formula; symmetry; case; theory; cell volume per atom [A^3/atom]; observed
α-AuTi; -; +1.6% uniaxial strain along [001]; rMS-RPBEl; 17; unstrained AuTi (Pm-3m): volume 17.23 Å³/atom (diffraction)
6H-strontium manganite; -; -; r2SCAN+U; 11; -
hexagonal MgTi5; P-6m2; -; HSE03; 18; -
NZP-type BaO24P6Zr4; -; -; r²SCAN; 15; volume 14.77 Å³/atom (diffraction)